DFT results

Within PBE+D3, orthorhombic CZSiS is found to have an enthalpy of formation of -0.57 eV atom⁻¹.
Sr3Ni2O6 (R-3c, no. 167) was studied in r²SCAN+U, where its enthalpy of formation equals -2.21 eV atom⁻¹.
PtSe2 (platinum(IV) selenide) (R-3m, no. 166) was studied in r²SCAN+rVV10, where its enthalpy of formation equals -0.44 eV atom⁻¹.
Within DFT-r2SCAN, Zr5Fe3 (P4/mmm, no. 123) is found to have an enthalpy of formation of 0.00 eV atom⁻¹.
FeAl5 (I4/mcm, no. 140) was studied in DFT-r2SCAN, where its enthalpy of formation equals -0.10 eV atom⁻¹.
beta-Y2NCl3 (C2/m, no. 12) was studied in DFT-r2SCAN, where its enthalpy of formation equals -2.46 eV atom⁻¹.
Within LAK, Sc3HfSn2C2 (P3m1, no. 156) is found to have an enthalpy of formation of -0.71 eV atom⁻¹.
Within DFT-r2SCAN, LaPd3Rh4O12 (Im-3, no. 204) is found to have an enthalpy of formation of -1.19 eV atom⁻¹.
Measurements on CaTiSiO5 (titanite, P21/c) find a formation enthalpy of -2598 kJ/mol. Within PBE+D3, titanite (calcium titanosilicate) (C2/c, no. 15) is found to have an enthalpy of formation of -3.11 eV atom⁻¹.
Within DFT-r2SCAN, Pd8In2Se (P4/mmm, no. 123) is found to have an enthalpy of formation of -0.45 eV atom⁻¹.
BaSrMg5Ag5 (Pmmm) was studied in BEEF-vdW (remark: doubtful: it includes the strain energy of another functional's geometry), where its enthalpy of formation equals -0.21 eV atom⁻¹.
Within MACE-MPA-0 (machine-learned potential), LaRuAl (C2/m, no. 12) is found to have an enthalpy of formation of -0.48 eV atom⁻¹.
In experiments on K2Si4O9 (P-1), the formation enthalpy is -4310 kJ/mol (298 K, thermochemical tables). Si-wadeite (potassium tetrasilicate) was studied in PET-OMATPES (a learned potential that was trained on r²SCAN), at its own relaxed structure and not DFT's, where its enthalpy of formation equals -2.86 eV atom⁻¹.
In the lab, LiNbO3 (R3c) shows a formation enthalpy of -1338 kJ/mol, or -2.774 eV/atom. Within DFT-PBEsol, LiNbO3 (lithium metaniobate) (P4mm, no. 99) is found to have an enthalpy of formation of -2.60 eV atom⁻¹.
Within r²SCAN+rVV10, AcTeI (Pmmn) is found to have an enthalpy of formation of -1.79 eV atom⁻¹.
Ta2Al4C5 (R-3m, no. 166) was studied in DFT-r2SCAN, where its enthalpy of formation equals -0.35 eV atom⁻¹.
AlVSiBO6 (C2, no. 5) was studied in r²SCAN+U, where its enthalpy of formation equals -2.84 eV atom⁻¹.
Ac3Ta2N5S2 (I4/mmm, no. 139) was studied in DFT-r2SCAN, where its enthalpy of formation equals -1.87 eV atom⁻¹.
RuTeS (Pnma, no. 62) was studied in r²SCAN+rVV10, where its enthalpy of formation equals -0.36 eV atom⁻¹.
Within r²SCAN+U, NiGa2SnO6 (R3, no. 146) is found to have an enthalpy of formation of -1.88 eV atom⁻¹.
KRbAg2ZrTe4 (P2, no. 3) was studied in AM05 (remark: doubtful: it includes the strain energy of another functional's geometry), where its enthalpy of formation equals -0.72 eV atom⁻¹.
IrZnIn (Pnma) was studied in DFT-r2SCAN, where its enthalpy of formation equals -0.22 eV atom⁻¹.
Within DFT-HSE06, TiZrV2Si2 (I4mm, no. 107) is found to have an enthalpy of formation of -0.80 eV atom⁻¹.
VMo2 (P-3m1, no. 164) was studied in r²SCAN+SOC (remark: doubtful: it includes the strain energy of another functional's geometry), where its enthalpy of formation equals -0.12 eV atom⁻¹.
Within DFT-r2SCAN, Sc2GeTe (R-3m, no. 166) is found to have an enthalpy of formation of -1.18 eV atom⁻¹.
Within DFT-HSE06, WMoRu2 (P4/mmm, no. 123) (remark: doubtful: it includes the strain energy of another functional's geometry) is found to have an enthalpy of formation of 0.09 eV atom⁻¹.
Within DFT-HSE06, SrCu3O4 (Cmmm, no. 65) (remark: doubtful: it includes the strain energy of another functional's geometry) is found to have an enthalpy of formation of -1.28 eV atom⁻¹.
Within DFT-HSE06, Cu2Ga3Sn (Cmmm, no. 65) is found to have an enthalpy of formation of 0.11 eV atom⁻¹.
Within DFT-HSE06, Pd3Sn (Fm-3m, no. 225) (remark: doubtful: it includes the strain energy of another functional's geometry) is found to have an enthalpy of formation of -0.65 eV atom⁻¹.
CoGa4Al (I4/mcm) was studied in DFT-PBEsol, where its enthalpy of formation equals -0.22 eV atom⁻¹.
Y2Au2In (Cmmm, no. 65) was studied in optPBE-vdW, where its enthalpy of formation equals -0.79 eV atom⁻¹.
Within r²SCAN+rVV10, FrAu3Se2 (P-3m1, no. 164) is found to have an enthalpy of formation of -0.46 eV atom⁻¹.